Computed values

crystal & space group & case & theory & result & measured \\
\hline
MgIr$_2$Se$_4$ & Fd$\bar{3}$m & H interstitial (H$_\text{i}$) & the study of a defect (r²SCAN, against HSE06's band edges) & defect formation energy for a midgap Fermi level, minimized over the allowed atomic chemical potentials 1.90 eV & - \\
YAH (YAlO$_3$) & - & - & r2SCAN meta-GGA & calculated density 4.63 g/cm³; decomposition energy (negative if stable) 113 meV atom⁻¹; cohesive energy of the solid 6.77 eV per atom & YAlO3 (perovskite, Pnma): density 5.35 g/cm³ (from unit-cell volume) \\
α-CuGaO$_2$ & - & pressure: 10 GPa & GGA-PBEsol & softest optical mode frequency at q = 0 (negative if unstable) 126.8 cm^-1; κ$_L$ (⊥ c, 300 K) 31.88 W/(m·K) & - \\
Ba$_5$In$_4$Te$_4$S$_7$ & Imm2 & - & HSE06 hybrid DFT & calculated band-gap energy 2.05 eV & band gap 2.13 eV (optical absorption edge) \\
Zr$_2$BeB$_3$ & Pmm2 & - & r2SCAN meta-GGA & net spin moment 0.00 μ_B/atom & - \\
KH3F4 & R3 & - & r2SCAN meta-GGA & average volume per atom 15.3 Å³ per atom & KH3F4 (R-3c): volume 11.86 Å³/atom (diffraction) \\
K$_3$VO$_3$S & P2$_1$/m & - & the Bethe-Salpeter equation (on r²SCAN's bands, from G0W0's gap) & calculated optical gap (first bright exciton, based on the G₀W₀ band gap) 3.97 eV & - \\
Sc2MoN4 & Fd-3m & - & r2SCAN meta-GGA & calculated density 4.73 g/cm³; decomposition energy (negative if stable) 120 meV atom⁻¹; cohesive energy of the solid 6.01 eV per atom & - \\